At the DFT (r2SCAN) level, Pb5Ge3O11 (lead germanate) in P3 shows a polycrystalline Young's modulus E of 56.3 GPa, an isotropic Poisson's ratio of 0.232, an elastic constant C11 of 67.6 GPa, an elastic constant C12 of 24.5 GPa, an elastic constant C13 of 12.9 GPa and an elastic constant C33 of 80.3 GPa. Experiment gives Pb5Ge3O11 (P3) a Poisson's ratio of 0.248 (trigonal, single crystal, 298 K, Hill average of single-crystal constants, adiabatic, resonance), a C11 of 67.8 GPa (298 K, ultrasonic pulse superposition), a C12 of 25.7 GPa (298 K, ultrasonic), a C13 of 18.9 GPa (298 K, ultrasonic) and a C33 of 94.2 GPa (298 K, ultrasonic).